DFT results

Within r2SCAN+U+rVV10, Ag2FeI4 (space group I-42m) is found to have a θ$_{CW}$ of -8.3 K. Fm-3m CoO(100) on Pm-3m BaSnO3(100) was studied in r2SCAN+rVV10 with HSE06 band edges, where its band offset VBM(CoO) − VBM(BaSnO$_{3}$) equals 1.65 eV and its band offset CBM(CoO) − CBM(BaSnO$_{3}$) equals 2.68 eV. rhombohedral SnMnK$_{2}$I$_{6}$ (space group R-3) was studied in DFT-HSE06, where its computed direct gap E$_{g}$^dir equals 2.65 eV and its computed E$_{g}$ (with SOC) equals 2.50 eV. I4/m Nb4N5(100) on Pnma SrZnO2(101) was studied in r2SCAN+rVV10, where its shortest distance across the interface equals 2.09 Å and its interface dipole Δ equals 1.19 eV. monoclinic PtRh$_{2}$CoLa$_{8}$ (space group P2/m) was studied in DFT-r2SCAN, where its shortest La–Co distance equals 2.69 Å, its shortest La–Rh distance equals 2.81 Å and its shortest La–Pt distance equals 2.91 Å. monoclinic Pu$_{2}$PaNa$_{3}$N$_{6}$ (space group C2/m) was studied in DFT-HSE06, where its computed direct gap E$_{g}$^dir equals 1.37 eV. Within DFT-r2SCAN, rhombohedral copper hydrogen phosphate (space group R-3) is found to have a second-order elastic constant C$_{15}$ of 5.7 GPa. triclinic HgCs$_{4}$P$_{2}$S$_{8}$ (space group P-1) was studied in r2SCAN+rVV10, where its principal EFG component V$_{zz}$ at the P site equals 4.05 ×10²¹ V/m² and its EFG asymmetry parameter η at the P site equals 0.12. Within DFT-r2SCAN, Y2TiN2 (space group I4/mmm) is found to have a formation enthalpy of -1.54 eV atom⁻¹. RuZn2Al (space group Immm) was studied in DFT-r2SCAN, where its width of the hyperbolic region equals 0.23 eV and its absorptive part ε$_{2}$ of the interband dielectric function averaged from 800 to 2500 nm equals 7.8. In experiments on SiC (6H, P63mc), the surface electron affinity is 3.3 eV. Within DFT-r2SCAN, 10H-silicon carbide (10-10) (space group P3m1) (outermost layer SiC (out of Si$_{3}$C$_{3}$), subsurface Si$_{3}$C$_{3}$, from the bulk band edges) is found to have a surface electron affinity χ of 3.53 eV. tetragonal InAuHg$_{2}$Te$_{4}$ (001) (space group I-42m) was studied in r2SCAN+rVV10, where its valence band maximum below the vacuum level equals 4.95 eV. tetragonal SnNi$_{2}$Zr$_{2}$ (110) (space group P4/mbm) (outermost layer a half-occupied layer of Sn, subsurface Zr) was studied in DFT-r2SCAN, where its scalar surface stress ½ Tr f (positive if tensile) equals 1.4 N/m. O on N's site next to a vacancy of B in BN (space group F-43m) was studied in DFT-HSE06 (remark: v_B(-3) may not be converged), where its pairing energy (O$_{N}^{+}$ + V$_{B}^{3-}$ -> (O$_{N}$–V$_{B}$)$^{2-}$, > 0 is attractive) equals 4.15 eV. Within DFT-HSE06, rhombohedral BaRa$_{2}$K$_{2}$O$_{4}$ (space group R-3m) is found to have a computed direct gap E$_{g}$^dir of 3.68 eV and a computed E$_{g}$ (with SOC) of 3.27 eV. Within DFT-HSE06, Zr-umbite (K$_{2}$ZrSi$_{3}$O$_{9}$·H$_{2}$O) is found to have a computed direct gap E$_{g}$^dir of 6.86 eV and a computed E$_{g}$ (with SOC) of 6.81 eV. monoclinic NpAc$_{2}$Cs$_{3}$Se$_{6}$ (space group C2/m) was studied in r2SCAN+rVV10, where its hull distance equals 6 meV/atom, its energy of cohesion equals 4.59 eV atom⁻¹, its crystal density equals 5.88 g/cm^3 and its energy of formation including the spin-orbit interaction equals -1.977 eV atom⁻¹. tetragonal PtIr$_{2}$La$_{4}$ (space group I-42d) was studied in DFT-r2SCAN, where its rigidity modulus equals 18.2 GPa, its E equals 50.3 GPa, its Poisson ratio equals 0.38, its crystal density equals 10.2 g/cm^3, its hydrostatic bulk modulus equals 69.6 GPa and its Ranganathan–Ostoja-Starzewski anisotropy index equals 1.1. Within DFT-r2SCAN, the Vac$_{V}^{0}$ defect in monoclinic Al$_{45}$V$_{7}$ (space group C2/m) (8j site at (0.09, 0.33, 0.42), V-rich conditions) is found to have a defect formation energy (no ionic relaxation) of 2.16 eV. Within r2SCAN+rVV10, monoclinic Cs3Ce2AgSe6 (space group C2/m) is found to have an electron DOS mass m$_{de}$ of 25 m_0, a 300 K effective density of conduction-band states N$_{C}$ of 3.2e+21 cm^-3, an energy difference between the first and second conduction bands of 0.00 eV, an effective hole mass of 2.4 m_0, a DOS effective mass m*$_{DOS}$ (holes) of 6.8 m_0 and a 300 K effective density of valence-band states N$_{V}$ of 4.4e+20 cm^-3. Within DFT-r2SCAN, hexagonal ScY$_{5}$ (space group P-62m) is found to have a density of states at the Fermi level of 0.76 per eV per atom. Experiment gives BP (F-43m) a formation enthalpy of -115 kJ/mol (from β-rhombohedral boron and white phosphorus, at 298 K, by fluorine combustion calorimetry). wurtzite boron phosphide was studied in DFT-r2SCAN, where its formation enthalpy equals -0.47 eV atom⁻¹. Within r2SCAN+rVV10, CdIrCl6 (space group C2) is found to have a local magnetic moment on Ir of 0.48 μB. Experiment gives AlTaO4 (C2/m) a thermal conductivity of 3.9 W/(m K) (polycrystal, 94.5% dense, 298 K, laser flash with DSC heat capacity). Within DFT-r2SCAN, orthorhombic aluminum tantalate (space group Pnc2) (T = 300 K) is found to have an a-axis lattice thermal conductivity of 8.9 W m⁻¹ K⁻¹, a lattice thermal conductivity along [010] of 8.4 W m⁻¹ K⁻¹ and a c-axis lattice thermal conductivity of 6.1 W m⁻¹ K⁻¹.